First-principles data

Compound	Symmetry	Theory	Remark	Result	measured
Li₂FeO₄ (lithium iron oxide)	I4̄2d	DFT (PBE)	-	formation energy from the elements -1.48 eV/atom	-
LiSrN (lithium strontium nitride)	P4₂/mmc	derived from the RPA on formation and cohesion (on PBEsol's orbitals)	-	ΔE_f per N atom (RPA) -1.69 eV	-
Na₂PdAs₂ (sodium palladium arsenide)	Cmcm	HSE06 hybrid DFT	-	calculated bandgap 0.88 eV	-
YInN₂ (yttrium indium nitride)	R3̄m	PET-OMat-S+D3(BJ) (machine-learned potential)	-	Voigt–Reuss–Hill shear modulus 97.79 GPa; aggregate Young's modulus Y (VRH) 244.5 GPa; c11 310.6 GPa; c12 102.5 GPa; c13 87.40 GPa; c33 293.4 GPa	-
ScGaAlN₃ (scandium gallium aluminum nitride)	P3m1	DFT-LDA	without LO-TO splitting	maximum zone-center phonon frequency (no LO-TO splitting) 729 cm⁻¹	-
Ti-Co-Al compound Ti₂CoAl₃	Pmm2	r2SCAN meta-GGA	-	D(E) averaged from about 0.4 eV below to about 0.4 eV above E_F 0.624 states/eV per atom; spin polarisation near the Fermi level -2.80 %; largest local magnetic moment (spin contribution) 1.341 μ_B	-
CdB₂O₃F₂	P31m	r2SCAN+D4	-	calculated bandgap 3.58 eV	-
Ag₂SiS₃	Cmc2₁	r2SCANh	-	net magnetic moment μ 0.00 Bohr magnetons per atom	-
ordered W₀.₅Mo₀.₅Te₂	P6̄m2	HSE06+D3	-	formation energy from the elements -0.23 eV/atom	-
L21 Ni₂TiIn	-	r2SCAN meta-GGA	-	net magnetic moment μ 0.00 Bohr magnetons per atom	-
cubic Rb₂Se	-	CHGNet 0.3.0 (machine-learned potential)	-	atomic volume 44.4 Å³/atom	volume = 42.97 Å³/atom (diffraction)
TiVGe2	P4/mmm	DFT (PBEsol)	-	out-of-plane (c-axis) ρλ product 11.83 10⁻¹⁶ Ω m²	-